| Compound | Symmetry | System | measured | Method | Volume [Å³ per atom] |
|---|---|---|---|---|---|
| SiS2 | P2_1/c, no. 14 | - | SiS2 (I-42d): volume = 21.34 Å³/atom (diffraction) | rVV10 | 24.4 |
| TaRu | P4/mmm, no. 123 | at 4 GPa | TaRu (P4/mmm) at ambient pressure: volume = 15.37 Å³/atom (diffraction) | MS-B86bl | 15.4 |
| ZnScInF6 | P312, no. 149 | - | - | r²SCAN | 16.8 |
| CrFe4Ni | F-43m | - | - | r²SCAN | 12.8 |
| Zr5NbFe4 | P4/mmm, no. 123 | - | - | r²SCAN | 17.1 |
| Ba2SrS3 | P-3m1, no. 164 | - | - | PET-OMAD-S (machine-learned potential) | 30.1 |
| Sr2Ag4InSn3 | P-4m2, no. 115 | - | - | r²SCAN | 25.4 |
| Hf4ON | P2_1/c, no. 14 | - | - | r²SCAN | 15.3 |
| CaV(BO3)2 | P-1, no. 2 | - | - | r2SCAN+U | 10.3 |
| AlSe | Pnnm | - | - | r²SCAN | 26.6 |
| SrCuO2 | Cmcm, no. 63 | - | - | r²SCAN | 14.2 |
| Sr3HgIn | Cmcm, no. 63 | - | - | r²SCAN | 37.2 |
| TlOBr | Pmmn, no. 59 | - | - | r2SCAN+D3(BJ) | 23.1 |
| Ba2Bi2O2S3 | C2/m, no. 12 | -2.25% biaxial strain in the (100) plane | - | PBEsol | 23.3 |
| CaAgTeI | R-3m, no. 166 | - | - | HSE06+D3 | 32.9 |
| Ba2Ni3 | P-3m1, no. 164 | - | - | PET-OMat-S (machine-learned potential) | 28.5 |
| AgCu7O4 | C2/m | - | - | SevenNet-l3i5 (machine-learned potential) | 13.4 |
| Hf3MoN6 | Ibca, no. 73 | - | - | r²SCAN | 12.2 |
| Pt3Ag2 | Cm, no. 8 | - | - | r²SCAN | 15.9 |
| LaYN2 | P4/mmm, no. 123 | - | - | PBEsol | 16.3 |
| LaPd5P | P4/mmm | - | - | LDA | 16.3 |
| AgVF5 | C2/c, no. 15 | - | - | r2SCAN+U | 14.7 |
| Mo2SnS6 | P-3m1, no. 164 | - | - | rVV10 | 20.1 |
| FrNaS | P4/nmm, no. 129 | - | - | r2SCAN+rVV10 | 30.6 |
| Ba4Au2Zn | Cm, no. 8 | - | - | r²SCAN | 39.2 |
| NaP15 | P-1 | - | - | r2SCAN+rVV10 | 21.4 |
| ScTiCu | P-62m, no. 189 | - | - | r2SCAN+rVV10 | 17.6 |
| PuIr3B2 | P6/mmm | - | - | HSE12s | 13.3 |
| RhCu5Al6 | Cmmm | - | - | r²SCAN | 13.0 |
| K2TaAlO6 | Fm-3m | -1.5% uniaxial strain along [001] | - | PBEsol | 11.8 |
| AuAlWO6 | P2_1/m, no. 11 | no spin | - | r²SCAN | 12.1 |
| La3Ni3Zn | Cmcm, no. 63 | - | - | r²SCAN | 21.0 |